Simulation summary

1. AlInHf6 [P4/mmm, #123]: r²SCAN elastic stiffness constant C11 172 GPa, elastic stiffness constant C12 81.0 GPa, elastic stiffness constant C13 81.0 GPa, elastic stiffness constant C33 171 GPa, elastic stiffness constant C44 86.9 GPa, elastic stiffness constant C66 89.2 GPa
2. In8PAs7 [R3m, #160]: GGA-PBEsol formation enthalpy -0.19 eV/atom
3. Bi2In5Mg4 [P-1, #2]: r²SCAN Drude plasma energy ħΩ_p 4.86 eV, square root of the mean-square Fermi velocity 7.81 ×10⁵ m/s, λ × ρ_0 17.4 ×10⁻¹⁶ Ω m², smallest principal plasma frequency 4.15 eV, largest principal value of ω_p 5.69 eV, resistivity scaling figure of merit ρλ for the best axis 13.3 ×10⁻¹⁶ Ω m²
4. Ga3Pb3SbSi2O14 [P321, #150]: r²SCAN position of the strongest Raman peak 577 cm-1, area percentage of the strongest Raman peak 11, Raman efficiency of the strongest peak 36 ×10⁻⁹ per cm per sr, summed Raman efficiency ΣS_i (all peaks) 320 ×10⁻⁹ per cm per sr, ⟨ε_∞⟩ 3.93
5. hcp Gd [P63/mmc]: r²SCAN+D4 shear modulus (isotropic average) 25.8 GPa, E_iso 63.3 GPa, Poisson's ratio (polycrystalline average) 0.225, elastic constant C11 76.9 GPa, elastic constant C12 26.6 GPa, elastic constant C13 14.8 GPa; vs lab value: shear modulus = 22.2 GPa (polycrystal, 300 K, ultrasonic pulse), Young's modulus = 56.2 GPa (hcp, 293 K), Poisson's ratio = 0.259 (α, 298 K), C11 = 66.67 GPa (hexagonal, single crystal, 298 K), C12 = 25 GPa (hcp, single crystal, 298 K), C13 = 21.3 GPa (hcp, single crystal, 298 K)
6. CoFe3 [P4/nmm, #129]: r²SCAN Fe–Co nearest-neighbor distance 2.44 angstrom, d_NN(Fe–Fe) 2.46 angstrom
7. CuCs2Cl4 [Pnma, #62]: r²SCAN+U+rVV10 average QTAIM charge of Cs 0.88 e, average QTAIM charge of Cu 0.96 e, average QTAIM charge of Cl -0.68 e
8. RhICl2 [C2/m, #12]: r²SCAN+rVV10 shifted to the HSE06 gap computed onset energy in excess of the band gap E_g 0.39 eV, E_onset (direct absorption, α = 10/μm) 2.84 eV, α_dir(589 nm) 0.00 per μm, ideal solar cell efficiency η (thickness L = 0.5 μm, direct absorption) 10.8 %
9. amorphous tantalum lutetium oxide (Ta0.88Lu0.12O2.38): r²SCAN+rVV10 (remark: a learned potential made the glass) gravimetric density 7.812 g/cm3, Young's modulus 97.322 GPa, avg. CN of cations 5.828, average nearest-neighbor bond length 2.005 angstrom, formation energy -3.105 eV/atom
10. AgSiF6 [P-1, #2]: r²SCAN elastic stiffness constant C24 12.1 GPa, elastic stiffness constant C25 -10.6 GPa, elastic stiffness constant C26 -2.7 GPa, elastic stiffness constant C34 -12.4 GPa, elastic stiffness constant C35 4.6 GPa, elastic stiffness constant C36 0.4 GPa
11. Sn4Zn3ScBa2 [P-4m2, #115]: r²SCAN Drude plasma energy ħΩ_p 3.78 eV, square root of the mean-square Fermi velocity 6.98 ×10⁵ m/s, λ × ρ_0 29.7 ×10⁻¹⁶ Ω m², smallest principal plasma frequency 1.28 eV, largest principal value of ω_p 4.54 eV, resistivity scaling figure of merit ρλ for the best axis 22.0 ×10⁻¹⁶ Ω m²
12. ZnGaInO4 [P2/m, #10], Zn vacancy neighboring an Al-on-Zn substitution, ordered alloy: r²SCAN (remark: the host may rearrange around Al_Zn–v_Zn(+2); a lower state of Al_Zn–v_Zn(+2) may be missing) metastable ε(2+/+) − E_v 0.07 eV